## MgAl2S4 (magnesium aluminum sulfide) (space group Imma), pH: 7
a Pourbaix diagram (r²SCAN, with tabulated energies of ions and oxides) results
driving force to decompose in water at pH 7 and 1.23 V: 5.57 eV per atom
share of its atoms other than O and H that dissolve or leave as gas at pH 7 and 1.23 V: 71 %

## Al2C (aluminum carbide) (space group P6_3/mmc), pH: 7
a Pourbaix diagram (r²SCAN, with tabulated energies of ions and oxides) results
driving force to decompose in water at pH 7 and 1.23 V: 6.89 eV per atom
share of its atoms other than O and H that dissolve or leave as gas at pH 7 and 1.23 V: 33 %

## Na11La3H8O6 (space group Cmmm), pH: 7
a Pourbaix diagram (r²SCAN, with tabulated energies of ions and oxides) results
driving force to decompose in water at pH 7 and 1.23 V: 1.70 eV per atom
share of its atoms other than O and H that dissolve or leave as gas at pH 7 and 1.23 V: 100 %
volume of the solids with oxygen that it turns into at pH 7 and 1.23 V, over its own: 0.0